Simulation summary

Compound, Symmetry, Method, Remark, Result, measured
Sc5MoN6 (scandium molybdenum nitride), P-1, DFT-r2SCAN, -, largest local moment 0.61 Bohr magnetons; volume magnetization μ0M 0.00 T; magnitude of the spin polarization at the Fermi level 0.00 %; energy of the lowest non-ferromagnetic order relative to the ferromagnetic state -186 meV per magnetic atom, -
eight-layer shifted hexagonal perovskite Nb6CoBa8O24, -, DFT-r2SCAN, the magnetic order is undecided, largest local moment 2.61 Bohr magnetons; volume magnetization μ0M 0.06 T; energy of the lowest non-ferromagnetic order relative to the ferromagnetic state 0.0 meV per magnetic atom, -
KZrVF7 (potassium zirconium vanadium fluoride), Pnna, r2SCAN+U, the magnetic order is undecided, largest local moment 2.28 Bohr magnetons; volume magnetization μ0M 0.25 T; energy of the lowest non-ferromagnetic order relative to the ferromagnetic state 0.0 meV per magnetic atom, -
CoFe2TcO6 (cobalt iron technetium oxide), R3, r2SCAN+U, -, largest local moment 3.88 Bohr magnetons; volume magnetization μ0M 0.45 T; energy of the lowest non-ferromagnetic order relative to the ferromagnetic state -205 meV per magnetic atom, -
ScCl, R-3m, DFT-r2SCAN, the magnetic order is undecided, largest local moment 0.39 Bohr magnetons; volume magnetization μ0M 0.21 T; magnitude of the spin polarization at the Fermi level 75 %; energy of the lowest non-ferromagnetic order relative to the ferromagnetic state 0.0 meV per magnetic atom, -
Fe5Si3 (iron silicide), P4/mmm, DFT-r2SCAN, -, largest local moment 2.32 Bohr magnetons; volume magnetization μ0M 0.00 T; magnitude of the spin polarization at the Fermi level 0.00 %; energy of the lowest non-ferromagnetic order relative to the ferromagnetic state -20 meV per magnetic atom, "Fe5Si3 (Mn5Si3 type, P63/mcm): ordered moment = 1.05 μB (for Fe, one of two inequivalent Fe sites); Fe5Si3 (P63/mcm): saturation magnetisation = 0.75 T"
CoInF7 (cobalt indium fluoride), C2221, r2SCAN+U+rVV10, the magnetic order is undecided, largest local moment 0.77 Bohr magnetons; volume magnetization μ0M 0.11 T; energy of the lowest non-ferromagnetic order relative to the ferromagnetic state 0.0 meV per magnetic atom, -
CaAlTa2O6, Pmmm, r2SCANh, -, largest local moment 0.24 Bohr magnetons; volume magnetization μ0M 0.00 T; energy of the lowest non-ferromagnetic order relative to the ferromagnetic state -5 meV per magnetic atom, -
Gd-Os-Ag compound Gd2OsAg, P4/mmm, DFT-r2SCAN, -, largest local moment 7.11 Bohr magnetons; volume magnetization μ0M 1.88 T; magnitude of the spin polarization at the Fermi level 21 %; energy of the lowest non-ferromagnetic order relative to the ferromagnetic state 6 meV per magnetic atom, -
Ba4BiFeO8 (barium bismuth iron oxide), Cmmm, DFT-r2SCAN, -, largest local moment 3.74 Bohr magnetons; volume magnetization μ0M 0.00 T; energy of the lowest non-ferromagnetic order relative to the ferromagnetic state -91 meV per magnetic atom, -
Zr6FeGa2, P-62m, DFT-r2SCAN, -, largest local moment 1.37 Bohr magnetons; volume magnetization μ0M 0.00 T; magnitude of the spin polarization at the Fermi level 0.00 %; energy of the lowest non-ferromagnetic order relative to the ferromagnetic state -11 meV per magnetic atom, -
Ba2Fe3O7, P-421m, DFT-r2SCAN, -, largest local moment 3.54 Bohr magnetons; volume magnetization μ0M 0.24 T; energy of the lowest non-ferromagnetic order relative to the ferromagnetic state -213 meV per magnetic atom, -
Fe4Ni5Zn, Pmmm, DFT-r2SCAN, the magnetic order is undecided, largest local moment 3.02 Bohr magnetons; volume magnetization μ0M 1.50 T; magnitude of the spin polarization at the Fermi level 47 %; energy of the lowest non-ferromagnetic order relative to the ferromagnetic state 3 meV per magnetic atom, -
LiCr2Mo3O12, P-1, DFT-HSE06, -, largest local moment 3.07 Bohr magnetons; volume magnetization μ0M 0.00 T; energy of the lowest non-ferromagnetic order relative to the ferromagnetic state -5 meV per magnetic atom, -
Co-åkermanite (CoCa2Si2O7), -, r2SCAN+U, -, largest local moment 2.50 Bohr magnetons; volume magnetization μ0M 0.00 T; energy of the lowest non-ferromagnetic order relative to the ferromagnetic state -3 meV per magnetic atom, "ordered moment = 3.1 μB (melilite (averaged tetragonal structure), single crystal, for Co, 2 K, single-crystal neutron diffraction)"
Zn2MnPd2O8, C2/m, DFT-r2SCAN, -, largest local moment 2.53 Bohr magnetons; volume magnetization μ0M 0.00 T; energy of the lowest non-ferromagnetic order relative to the ferromagnetic state -1 meV per magnetic atom, -
V3SrNSe4, P-1, DFT-r2SCAN, -, largest local moment 1.65 Bohr magnetons; volume magnetization μ0M 0.00 T; energy of the lowest non-ferromagnetic order relative to the ferromagnetic state -26 meV per magnetic atom, -
Na24AuV7Cl48 (sodium gold vanadium chloride), C2/m, DFT-HSE06, -, largest local moment 1.75 Bohr magnetons; volume magnetization μ0M 0.01 T; energy of the lowest non-ferromagnetic order relative to the ferromagnetic state -3 meV per magnetic atom, -
SmMnSi (samarium manganese silicide), P4/nmm, r2SCAN+rVV10, 4f moments left out, largest local moment 3.62 Bohr magnetons; volume magnetization μ0M 0.00 T; magnitude of the spin polarization at the Fermi level 0.00 %; energy of the lowest non-ferromagnetic order relative to the ferromagnetic state -112 meV per magnetic atom, -
Al2MnLa2SrO9, I4/mmm, DFT-HSE06, -, largest local moment 2.51 Bohr magnetons; energy of the lowest non-ferromagnetic order relative to the ferromagnetic state -54 meV per magnetic atom, -
Sc-Co-Ag-Sn compound Sc2CoAgSn2, P3m1, r2SCAN+rVV10, -, largest local moment 1.54 Bohr magnetons; volume magnetization μ0M 0.00 T; magnitude of the spin polarization at the Fermi level 0.00 %; energy of the lowest non-ferromagnetic order relative to the ferromagnetic state -69 meV per magnetic atom, -